First-principles data

formula & symmetry & system & functional & remark & result & measured \\
\hline
As2 Ni1 Sr2 & No. 12 & - & DFT (r2SCAN) & - & absorptive part of the interband relative permittivity at 0.5 eV 14; absorptive part of the interband relative permittivity at 0.75 eV 8.4; absorptive part of the interband relative permittivity at 1 eV 3.8; absorptive part of the interband relative permittivity at 1.25 eV 5.2; absorptive part of the interband relative permittivity at 1.5 eV 12; absorptive part of the interband relative permittivity at 2 eV 12 & - \\
baddeleyite-type HfO2 & - & lanthanum atom occupying a hafnium lattice site next to a barium atom occupying a hafnium lattice site & hybrid DFT (HSE06) & - & metastable E(3−/2−) - E_VBM 1.66 eV; metastable E_CBM - E(3−/2−) 4.02 eV & - \\
TiN(001) on top of Si-ended CoSi(111) & - & - & r2SCAN+rVV10 & - & work of separation 2.33 J m-2; effective work of adhesion min(W_sep, 2γ_metal) 2.33 J m-2; wetting angle θ 72 deg; interface distance d_int 1.61 Å & - \\
Cs3Sc2CrSe6 & C2/m & - & r2SCAN+rVV10 & - & magnitude of the Cr quadrupole coupling constant 1.13 MHz; max. NQR freq. (Cr) 0.616 MHz & - \\
In4 La1 Pd2 Y1 & No. 38 & - & DFT (r2SCAN) & - & optical dielectric constant (real part, 633 nm) -0.11; imaginary permittivity ε″ at 633 nm 22 & - \\
As4 Nb3 Ni4 & No. 6 & - & DFT (r2SCAN) & - & Nb 4d orbital occupancy per atom 4.4; E_F-referenced center of mass of the occupied Nb 4d partial DOS -2.91 eV; Ni 3d orbital occupancy per atom 8.8; E_F-referenced center of mass of the occupied Ni 3d partial DOS -2.37 eV; As 4s orbital occupancy per atom 1.5; E_F-referenced center of mass of the occupied As 4s partial DOS -12.44 eV & - \\
YbFe(PO4)2 & C2/m & - & hybrid DFT (HSE06) & - & calculated band gap E_g 3.69 eV & - \\
O8 Sn3 Zr1 & No. 47 & - & hybrid DFT (HSE06) & - & calculated E_g (direct) 3.375 eV & - \\
Ca5 Ge3 O11 & No. 2 & - & DFT (r2SCAN) & - & rms displacement u_rms of Ca along [100] at T = 298 K 0.093 Å; rms displacement u_rms of Ca along [010] at T = 298 K 0.090 Å; u_rms,∥c(Ca, 298 K) 0.093 Å; rms displacement u_rms of Ge along [100] at T = 298 K 0.075 Å; rms displacement u_rms of Ge along [010] at T = 298 K 0.074 Å; u_rms,∥c(Ge, 298 K) 0.069 Å & - \\
Ba2AgTeO6 & I4/m & - & DFT (r2SCAN) & - & calculated smallest valence-to-conduction band separation at the same k-point 0.58 eV; calculated band gap in the presence of spin-orbit coupling 0.43 eV & - \\
Mn1 O11 Pb5 Sb2 & No. 63 & - & r2SCAN+U & - & net magnetic moment μ 0.00 Bohr magnetons per atom & - \\
Cu1 S1 Se2 Sn1 Y1 & No. 63 & - & r2SCAN+SOC & - & intrinsic a-axis conductivity per unit relaxation time (σ_a/τ) at T = 900 K 0.0026 ×10¹⁸ per Ω m s; intrinsic b-axis conductivity per unit relaxation time (σ_b/τ) at T = 900 K 0.0022 ×10¹⁸ per Ω m s; undoped electrical conductivity over relaxation time along the c axis at 900 K 0.00065 ×10¹⁸ per Ω m s & - \\
Au2 F8 Mg1 & No. 14 & oxygen atom occupying a fluorine lattice site, Wyckoff 4e, x = 0.07, y = 0.1, z = 0.19 & r2SCAN with HSE06 band edges & - & zero-phonon line for hole capture in charge state -1 3.57 eV; lattice relaxation energy for hole capture by the -1 charge state 0.56 eV; mean phonon energy ħω for hole capture at q = -1 56 meV; HR factor S, lower limit (h⁺ capture, charge state -1) 9.9; classical barrier ΔE_b for non-radiative hole capture in the -1 charge state 4.07 eV; E_em (radiative h⁺ capture, initial charge -1) 3.01 eV & - \\
Pd3 Sn5 Sr2 & No. 72 & - & DFT (r2SCAN) & - & net magnetic moment μ 0.00 Bohr magnetons per atom & - \\
Ba3 O1 P2 & No. 55 & - & r2SCAN+rVV10 & - & mean net atomic charge of Ba from Bader analysis 1.34 e; mean net atomic charge of P from Bader analysis -1.28 e; mean net atomic charge of O from Bader analysis -1.45 e & - \\
film of amorphous Ca0.6Ta0.4O1.6 on GaN & - & - & r2SCAN with hybrid band edges & a learned potential made the glass & valence band offset of the semiconductor with respect to the insulator 1.491 eV & - \\
Ge3 Se1 Te2 & No. 59 & hole transport & r2SCAN+SOC & The undoped crystal's own electrons and holes change the coefficient by 10 μV/K or more up to 10¹⁹ per cm³ at 600 K and up to 10²⁰ at 900 K, and the second set's often at heavier doping and lower temperature too. Those values hang on the gap, and on giving electrons and holes the same relaxation time. r2SCAN usually makes a gap too narrow. HSE06 gives these bands a gap of 0.44 eV & 900 K Seebeck coefficient when doped to 1e+19 carriers per cubic centimeter 126 uV/K; 900 K Seebeck coefficient when doped to 1e+20 carriers per cubic centimeter 196 uV/K; 900 K Seebeck coefficient when doped to 1e+21 carriers per cubic centimeter 94 uV/K & - \\
ordered Sn0.5Si2.5N4 & No. 216 & - & rev-vdW-DF2 & - & hole effective mass (harmonic mean over directions) 0.886 m_e & - \\
In1 Sc1 Te3 & No. 36 & indium self-interstitial & r2SCAN+rVV10 with HSE06 band edges & further charges may be stable & zero-phonon line (ZPL) for electron capture at q = +2 0.95 eV; lattice relaxation energy for electron capture by the +2 charge state 0.13 eV; avg. phonon energy (e⁻ capture at q = +2) 17 meV; lower bound on the electron–phonon coupling strength (Huang–Rhys S) for electron capture at defect charge +2 7.5; classical barrier for nonradiative electron capture in the +2 charge state 1.32 eV; peak emission energy E_em for electron capture at charge +2 (if radiative) 0.82 eV & - \\
1T-VSe2 & - & - & BEEF-vdW & - & net magnetic moment μ 0.29 Bohr magnetons per atom & - \\
Si & - & copper interstitial migration, singly positive & hybrid DFT (HSE06) & - & 3D migration barrier 0.15 eV & - \\
a-Se58Ga24Sb18 & - & - & r2SCAN+rVV10 & a learned potential made the glass & optical dielectric constant 8.51; ε_s 18.8 & - \\
Ne & Fm-3m & - & LDA+SOC & doubtful: the result may owe much to the strain of another method's geometry & calculated band gap E_g 11.53 eV & Ne (Fm-3m): band gap = 21.58 eV (at an unstated temperature, by optical transmission, on a film) \\
Al3 Ca2 Ge2 Mg1 Pt1 & No. 38 & - & DFT (r2SCAN) & - & absorptive part of the interband relative permittivity at 3 eV 18; absorptive part of the interband relative permittivity at 5 eV 8.0 & - \\